Simulation summary

Al₂Ga₃YN₆ in C222, #21 | RS-DDH | calculated lowest direct bandgap: 3.882 eV
Li₄Cs₂PSb in Pmm2, #25 | r2SCAN | calculated lowest direct bandgap: 1.043 eV
TaSc₂LiO₆ in R3, #146, biaxial ε∥ = +1.5%, (0001) plane | DD-RSH-CAM+SOC | calculated lowest direct bandgap: 7.470 eV
TlLiCl₂ in Cmcm, #63, biaxial ε∥ = +3%, (010) plane | sX-LDA | calculated lowest direct bandgap: 4.280 eV
SnNa₂MgS₄ in P4̄2m, #111 | r2SCANh | calculated lowest direct bandgap: 2.790 eV
CuNCO in P2₁/m, #11, biaxial ε∥ = +1.5%, (001) plane | GW (G₀W₀@HSE06) | calculated lowest direct bandgap: 5.434 eV
MoCa₂SeO₈ in I4̄, #82 | DD-RSH-CAM | calculated lowest direct bandgap: 7.269 eV
elpasolite InNaCs₂Cl₆ | TASK | calculated lowest direct bandgap: 4.861 eV [measured: optical gap 4.9 eV (powder, UV-vis absorption)]
Al₄BAs₃Sb₂ in Cm, #8 | optB88-vdW | calculated lowest direct bandgap: 0.879 eV
ε-InSe in P6̄m2, #187, +3.38% shear deformation between [11̄00] and [0001] | LDA | calculated lowest direct bandgap: 0.168 eV [measured: unstrained InSe (P-6m2): band gap 1.31 eV (4 K, near-band-edge photoluminescence peak)]
Ga₄NP₃ in P4̄m2, #115 | r2SCAN | calculated lowest direct bandgap: 0.904 eV
rhombohedral CuScO₂, biaxial ε∥ = +0.5%, (112̄0) plane | HSE06 | calculated lowest direct bandgap: 3.689 eV | strain energy: 0.675 meV per atom | average in-plane stress (σxx + σyy)/2 (tensile > 0): 1.682 GPa [measured: unstrained CuScO2 (3-layer polytype, R-3m): optical gap 3.88 eV (powder, UV-vis absorption spectra)]
delafossite CuYO₂ in R3̄m, #166 | PBEsol | calculated lowest direct bandgap: 2.678 eV
ZnCd₇Se₈ in P3m1, #156 | HSE06 | calculated lowest direct bandgap: 1.573 eV
Pb₃SrS₄ in R3̄m, #166, uniaxially strained by -1% along [11̄00] | HSE06 | calculated lowest direct bandgap: 1.461 eV | strain energy: 0.565 meV per atom | σ (uniaxial, tension positive): -0.669 GPa
wurtz-kesterite ZnCu₂SiS₄, biaxial ε∥ = +2.4%, (100) plane | r2SCAN | calculated lowest direct bandgap: 1.958 eV [measured: unstrained ZnCu2SiS4 (wurtz-stannite, Pmn21): smallest direct gap 3.48 eV (single crystal, E parallel to c, extrapolated to 0 K, piezoreflectance)]
dimorphite (As₄S₃), 1 GPa | HSE06+D3 | calculated lowest direct bandgap: 2.658 eV
AlInP₂ in P3m1, #156 | GW (G₀W₀@HSE06) | calculated lowest direct bandgap: 2.719 eV [measured: Al0.5In0.5P (alloy, F-43m): smallest direct gap 2.61 eV (film, 6e+17 carriers per cm³, p-type cladding layer in laser structure, photoreflectance)]
In4Sn2TeS in I-4 | mBJ (remark: doubtful: the gap is so narrow that the bands may be crossed or inverted) | calculated lowest direct bandgap: 0.098 eV
Ba₄PBiO in I4mm, #107 | r2SCAN+rVV10 | calculated lowest direct bandgap: 0.863 eV
Ga₂Hg₂S₃Se in R3m, #160 | N12-SX | calculated lowest direct bandgap: 0.505 eV
Sn₂Ge₂S₃Se in Cm, #8, biaxial ε∥ = +1%, (001) plane | TASK | calculated lowest direct bandgap: 0.336 eV
ZnAlSbTe in R3m | r2SCAN | calculated lowest direct bandgap: 1.623 eV
PtSrH₄ in Immm, #71, +1.12% shear deformation between [001] and [100] | HSE06 | calculated lowest direct bandgap: 2.944 eV | direction-averaged hole mass mh (harmonic mean): 0.576 mₑ | strain energy: 0.058 meV per atom | τ_shear: 0.133 GPa
Ru₂As₃P in Pm, #6, biaxial ε∥ = +1.2%, (001) plane | PBEsol | calculated lowest direct bandgap: 0.771 eV
CsSnP in R3m | DD-RSH-CAM | calculated lowest direct bandgap: 1.059 eV
NaHg2GaO4 in I-42m | HSE12 | calculated lowest direct bandgap: 1.638 eV
In₂Sr₃O₆ in I4/mmm, #139 | HSE06 | calculated lowest direct bandgap: 3.123 eV
Tl2ZnGeS4 in I-42m, on the lattice of Tl2CdGeS4 | r2SCAN | calculated lowest direct bandgap: 1.269 eV
AuNaTeSe₂ in C2/c, #15 | r2SCAN | calculated lowest direct bandgap: 1.175 eV
moissanite-6H (SiC), biaxial ε∥ = +2.4%, (0001) plane | LDA | calculated lowest direct bandgap: 3.062 eV [measured: unstrained SiC (cubic, F-43m): smallest direct gap 6.0 eV (300 K)]
PbHgSe₂ in P4̄m2, #115, lattice parameters set to HgPbS₂ values | HSE06 | calculated lowest direct bandgap: 1.310 eV